According to r2SCAN shifted to the HSE06 gap, Li3DyEr2S6 (C2/m, #12) (remark: 4f levels left out) has a direct-transition absorption onset at α = 1 × 10⁴ cm⁻¹ of 3.94 eV, a calculated onset energy in excess of the band gap Eg of 1.05 eV, a direct-transition absorption onset at α = 10 × 10⁴ cm⁻¹ of 4.00 eV, an absorption coefficient at 589 nm from direct transitions of 0.00 per μm and an ideal solar conversion efficiency of a 0.5 micron thick PV cell without phonon-assisted absorption of 0.0 %. At the r²SCAN level, the Ruddlesden-Popper Ca3Ti2O7(100) surface shows a surface ionization potential (IP) of 4.63 eV. According to r²SCAN, Hf6BAs2 (P-62m) has a dNN(Hf–B) of 2.49 Å and a dNN(Hf–As) of 2.80 Å. At the r²SCAN level, Y5Ag4Zn (P4/mmm, #123) shows a shear elastic modulus of 31.8 GPa, a Young's modulus E of 82.9 GPa, a Poisson ratio of 0.30, a mass density of 6.63 g/cm^3, a modulus of hydrostatic compression of 70.8 GPa and a universal anisotropic index of 0.17. Experiment gives VN (NaCl type, Fm-3m) a band gap of 0 eV (a metal, no gap). At the HSE level, WC-type VN (P-6m2, #187) shows a calculated energy band gap of 0.00 eV. At the r²SCAN level, Ca2Au9Bi (R-3m, #166) shows an electric field gradient Vzz at Ca of 0.25 ×10²¹ V/m², a quadrupole asymmetry parameter for calcium of 0.00, an abs(CQ) for Ca of 0.246 MHz, a highest Ca NQR frequency of 0.053 MHz, an electric field gradient Vzz at Bi of -51.9 ×10²¹ V/m² and a quadrupole asymmetry parameter for bismuth of 0.00. At the r2SCAN+U level, FeCrO3 (R-3, #148) shows a bulk elastic modulus of 164 GPa. According to r²SCAN, Y3Pt2Ga9 (Immm, #71) has a stiffness matrix element C44 of 73.0 GPa, a stiffness matrix element C55 of 82.7 GPa and a stiffness matrix element C66 of 39.8 GPa. According to HSE06+D3, Cl substituting for I in PtBr2I2 (Cmmm) (1 in 10) has a calculated largest energy gap near the Fermi level of 1.173 eV and a calculated HOMO-LUMO gap of 1.173 eV. At the r²SCAN level, Sr4IrPd (C2/c) shows a partial DOS of Sr 4d states at EF per eV and Sr atom of 0.46, a partial DOS of Ir 5d states at EF per eV and Ir atom of 0.22 and a partial DOS of Pd 4d states at EF per eV and Pd atom of 0.088. At the r2SCAN+U and HSE06 level, SmCrO4 (I4122, #98) shows a highest polar LO phonon frequency of 943 cm⁻¹. Experiment gives C18H10Cl2O2S2 (P-1) a volume of 11.20 Å³/atom (130 K, diffraction). At the r2SCAN+rVV10 level, C18H10Cl2O2S2 (P-1, #2) shows a V/N of 10.8 Å3/atom. At the r²SCAN level, La2ZnAl3 (P63/mmc) shows a L* of 83, an a* value of -2, a yellowness (b*) of -1 and a colour coordinate C* (CIELAB) of 3. At the r²SCAN level, the NiSbTe(011) surface (Pmn21, #31) (top layer half a plane of Te, then Sb) shows an average surface energy of 0.54 J m⁻² and a half the trace of the mean surface stress tensor (tensile positive) of 1.5 N/m. At the r²SCAN level, Ca2Au2In3 (C2/m, #12) shows a number of electrons in occupied 5d states per Au atom of 9.7, an occupied Au 5d band center relative to the Fermi level of -4.99 eV, a number of electrons in occupied 5s states per In atom of 1.3, an occupied In 5s band center relative to the Fermi level of -5.63 eV, a number of electrons in occupied 5p states per In atom of 2.5 and an occupied In 5p band center relative to the Fermi level of -2.86 eV. According to GGA-PBEsol, Hf3Zr3FeBi2 (P-62m, #189) has a density of states N(E) averaged over approximately EF ± 0.2 eV of 0.964 states/eV per atom.